Calculated properties

Bi2 Cl1 Lu1 O4 (#123) was studied in HSE06@PBE, where its calculated E_gap equals 2.44 eV.
Within vdW-DF-cx, cubic K2TeBr6 (Fm-3m) is found to have a calculated E_gap of 1.64 eV. In experiments on K2TeBr6 (P21/c), the optical gap is 2.17 eV (optical).
A (0001) film of Ag2In3 (about 12 Å thick, with Sb for the outermost In) was studied in WC, where its calculated E_gap equals 0.00 eV.
Within r²SCAN+rVV10, goethite (HFeO2) (FM) is found to have a calculated E_gap of 0.46 eV.
hcp Mg (P63/mmc) (at 0.5 GPa) was studied in LAK, where its calculated E_gap equals 0.00 eV. Experiment gives Mg (P63/mmc) at ambient pressure a band gap of 0 eV (a metal, no gap).
Within r²SCANh, intermetallic LiBa2Rh (#225) is found to have a calculated E_gap of 0.00 eV.
In1 P1 S4 (#82) (start: r²SCAN) was studied in GW (G₀W₀@r²SCAN), where its calculated E_gap equals 3.91 eV. In experiments on In1 P1 S4 (I-4), the band gap is 3.44 eV.
Y3Rh2Si3 (yttrium rhodium silicide) (#63) was studied in r²SCAN+rVV10, where its calculated E_gap equals 0.00 eV.